| Crystal | Space group | System | Method | Remark | Result | measured |
|---|---|---|---|---|---|---|
| Ni5Rh2Cu | I4/mmm, tetragonal | - | r²SCAN | - | magnetic moment at the Rh site 0.89 μB; magnetic moment at the Cu site 0.04 μB | - |
| BiSbSe2Te | P21/m, monoclinic | at p = 3 GPa | optB88-vdW | - | calculated lowest direct band-gap energy E_dir 0.258 eV | BiSbSe2Te (tetradymite solid solution, R-3m) at ambient pressure: band gap = 0.3 eV (77 K, scanning tunneling spectroscopy) |
| LiRa2Fe2N3 | C2/c, monoclinic | - | r²SCAN | - | avg. spin mag. moment per Fe (own + induced) 3.03 μB | - |
| Rh2HfSn | I4/mmm, tetragonal | - | r²SCAN | - | principal EFG component Vzz at the Sn site 3.13 ×10²¹ V/m²; ηQ(Sn) 0.00 | - |
| KSrZnF6 | Imma | - | r2SCAN + SOC | - | Zn orbital moment for magnetization along the b axis 0.009 μB; Zn orbital moment for magnetization along the c axis 0.011 μB | - |
| Ba2GaSnSe5 | Cmc21, orthorhombic | - | r2SCAN+rVV10 | - | nearest-neighbour Ga–Se distance 2.37 Å; nearest-neighbour Sn–Se distance 2.64 Å; nearest-neighbour Ba–Se distance 3.23 Å | - |
| trigonal BiPO4 | - | - | r²SCAN | - | ε_inf 3.41; ionic dielectric constant 17.4; index of refraction (n) 1.85; birefringence magnitude 0.090; normal-incidence reflectivity from ε∞ 0.088; electronic polarizability αe 9.74 Å³ per formula unit | - |
| V3WFe2 | Cmmm, orthorhombic | - | r2SCAN + SOC | - | total spin magnetisation (μ₀M_spin) 0.22 T | - |
| MgMnIn4S8 | R3m, rhombohedral | - | SCAN+rVV10 | not the ground state | largest local magnetic moment (spin contribution) 4.414 μB | - |
| Ta2VRh | Ama2, orthorhombic | - | r²SCAN | - | nearest-neighbour Ta–V distance 2.49 Å; Ta–Ta nearest-neighbor distance 2.54 Å; nearest-neighbour Ta–Rh distance 2.77 Å | - |
| Sc8C3Se2 | C2/m, monoclinic | - | r²SCAN | - | Fermi-level DOS projected onto Sc 3d orbitals (per eV per Sc atom) 0.88; Fermi-level DOS projected onto C 2p orbitals (per eV per C atom) 0.076; Fermi-level DOS projected onto Se 4p orbitals (per eV per Se atom) 0.045 | - |
| Sn3Se3S | Cmcm, orthorhombic | - | r2SCAN+rVV10 | - | 5s-projected electron count per Sn site in the occupied bands 1.7; band center ε_5s − EF of occupied Sn states -6.38 eV; 5p-projected electron count per Sn site in the occupied bands 1.9; 4p-projected electron count per Se site in the occupied bands 4.4; band center ε_4p − EF of occupied Se states -3.25 eV; 3p-projected electron count per S site in the occupied bands 4.6 | - |
| GaV3O8 | Cm, monoclinic | - | r2SCAN+U | - | net magnetization 0.17 T | - |
| GaAl3As3Sb | P3m1, trigonal | (11-20) slab, 4.1 Å thick layer | HISS | - | surface electron affinity 3.53 eV | - |
| Pt2RhIn | P4/mmm, tetragonal | - | r²SCAN | - | 5d-projected electron count per Pt site in the occupied bands 8.9; band center ε_5d − EF of occupied Pt states -3.30 eV; 4d-projected electron count per Rh site in the occupied bands 8.3; band center ε_4d − EF of occupied Rh states -2.22 eV; 5s-projected electron count per In site in the occupied bands 1.1; band center ε_5s − EF of occupied In states -6.55 eV | - |
| NaNiPaTe3 | P21/m, monoclinic | - | r2SCAN+rVV10 | - | nearest-neighbour Ni–Te distance 2.54 Å; nearest-neighbour Pa–Te distance 2.92 Å; nearest-neighbour Na–Te distance 3.22 Å | - |
| NaBr (100)/BaSnO3 (100) interface, lattice match 2 | - | - | r2SCAN+rVV10 | - | work of separation 0.433 J m-2; minimum atom–atom distance between film and substrate 2.50 Å; interface dipole Δ 0.00759 eV | - |
| amorphous Si35Al26Mg23B16 oxynitride with 47% N | - | - | r2SCAN+rVV10 | a learned potential made the glass | longitudinal sound velocity 8.09 km/s; shear wave speed 4.56 km/s | - |
| Ti2TaTe6 | C2/m, monoclinic | - | r2SCAN+rVV10 | - | exfoliation energy per unit area 22.8 meV/Å²; E_exfol/atom 93 meV atom⁻¹; monolayer density of states at the Fermi level 0.48 per eV per atom; single-layer work function Φ 4.74 eV; overall nucleus-to-nucleus thickness of the 2D sheet 3.51 Å | - |
| Ni2Pt | Cmcm, orthorhombic | - | r²SCAN | - | bulk resistivity times mean free path along the axis where the product is largest 8.31 ×10⁻¹⁶ Ω m²; transport spin polarisation 33 % | - |
| Y2RuPt | P4/mmm, tetragonal | - | r²SCAN | - | single-crystal elastic constant C11 216 GPa; single-crystal elastic constant C12 71.1 GPa; single-crystal elastic constant C13 82.8 GPa; single-crystal elastic constant C33 196 GPa; single-crystal elastic constant C44 44.8 GPa; single-crystal elastic constant C66 49.1 GPa | - |
| La2SnBi | Cmcm | - | r2SCAN+rVV10 | - | real part ε1 of the complex permittivity for 633 nm light 7.5; imaginary part of the dielectric function at 633 nm 14 | - |
| Ca2UAs2O10 | C2/m, monoclinic | - | PBEsol | without LO-TO splitting | ω_max(Γ) 902 cm⁻¹ | - |
| BaRhCuGe2 | I-4m2, tetragonal | - | r2SCAN+rVV10 | - | K0 61 GPa | - |